Calculated properties

Task: estimate the PET-OMAD-S (machine-learned potential) result for hexagonal Na3Sb (P63/mmc).
Answer: incompressibility 19 GPa

Task: estimate the r²SCAN+rVV10 result for CsZn4Sb3 (P4/mmm).
Answer: incompressibility 32 GPa

Q: What does DFT-r2SCAN give for the thallium scandium oxide TlScO$_2$ (P6$_3$/mmc, No. 194)?
A: The incompressibility is 112 GPa.

Task: estimate the SevenNet-l3i5 (machine-learned potential) result for the indium silver oxide InAgO (Cmme, No. 67) (remark: doubtful: it relaxed to a cell whose proportions differ from the given one's by over 8%).
Answer: incompressibility 48 GPa

Q: What does DFT-PBE give for the Y-Mg-Au compound YMgAu$_2$ (Fm-3m, No. 225)?
A: The incompressibility is 84 GPa.

When KI (Pm-3m) is measured, the bulk modulus is 10.1 GPa (CsCl structure, high-pressure phase, equation-of-state fit extrapolated to zero pressure, high-pressure X-ray diffraction).
Task: estimate the DFT-PBEsol result for potassium iodide (Pm-3m, No. 221).
Answer: incompressibility 15 GPa

Task: estimate the r²SCAN+rVV10 result for the nickel palladium arsenide NiPdAs (P-62m, No. 189).
Answer: incompressibility 174 GPa

In the lab, PbSe (Fm-3m) shows a bulk modulus of 54.1 GPa.
Q: What does DFT (LDA) give for rock-salt lead(II) selenide (Fm-3m, No. 225)?
A: The incompressibility is 59 GPa.

Measurements on Li2S (Fm-3m) at ambient pressure find a bulk modulus of 41 GPa.
Task: estimate the DFT-PBE result for cubic lithium sulphide (at p = 20 GPa).
Answer: incompressibility 110 GPa

Task: estimate the r²SCAN+rVV10 result for BaU2O7 (I41/amd).
Answer: incompressibility 87 GPa

In the lab, ZnS (P63mc) shows a bulk modulus of 76.4 GPa (single crystal).
Task: estimate the DFT-PBEsol result for 2H-zinc(II) sulfide.
Answer: incompressibility 79 GPa

Task: estimate the PET-OMAD-S (machine-learned potential) result for the titanium molybdenum nitride TiMoN (I-4m2, No. 119).
Answer: incompressibility 221 GPa

In experiments on AlN (P63mc) at ambient pressure, the bulk modulus is 201 GPa.
Q: What does DFT-PBEsol give for aluminium nitride (at p = 3 GPa)?
A: The incompressibility is 214 GPa.

Task: estimate the r²SCAN+rVV10 result for the cesium aluminum titanium oxide CsAlTi$_2$O$_6$ (P-1, No. 2).
Answer: incompressibility 86 GPa

Task: estimate the r²SCAN+rVV10 result for the lithium silver iodide LiAg$_2$I$_3$ (Cmme, No. 67).
Answer: incompressibility 15 GPa

Q: What does DFT-PBEsol give for the barium lead selenide Ba$_3$PbSe$_4$ (Pm-3m, No. 221)?
A: The incompressibility is 43 GPa.